Zn5N3 [P6_3/mmc] by DFT (r2SCAN) => volume 13 Å3/atom
Zr3N2 [R-3m] by DFT (r2SCAN) => volume 15 Å3/atom
hexagonal trinickel nitride, +2.4% biaxial strain in the (10-10) plane by PET-OMAD-S (machine-learned potential) => volume 10 Å3/atom
AgZr2Si [P4/mmm] by r²SCAN+rVV10 => volume 18 Å3/atom
W2BaO6 [C2/m] by r²SCAN+U => volume 16 Å3/atom
Mo2Hf4La [C2/m] by DFT (r2SCAN) => volume 22 Å3/atom
W3SeO12 [R-3] by DFT (PBEsol) => volume 12 Å3/atom
CrCu2RbS4 [Ama2] by DFT (r2SCAN) => volume 23 Å3/atom
AlW2V3 [P4/mmm] by r²SCAN+SOC => volume 14 Å3/atom
AlGaBaTe4 [P4/nbm] by r²SCAN+rVV10 => volume 35 Å3/atom
InFe2Nb [Fm-3m], +1% biaxial strain in the (110) plane by DFT (PBEsol) => volume 14 Å3/atom
Ca2P2O7 [P21/c] by DFT (r2SCAN) => volume 13 Å3/atom [expt.: Ca2P2O7 (P41): volume 12.27 Å³/atom (diffraction)]
Sn2Al3La3 [Cmcm] by DFT (r2SCAN) => volume 28 Å3/atom
TiSe2 [Fd-3m] by PET-OMAD-S (machine-learned potential) => volume 21 Å3/atom [expt.: TiSe2 (P-3m1): volume 21.80 Å³/atom (diffraction)]
COTe [R3m] by optB88-vdW => volume 27 Å3/atom
Be4KSbO7 [P6_3mc] by DFT (r2SCAN) => volume 9 Å3/atom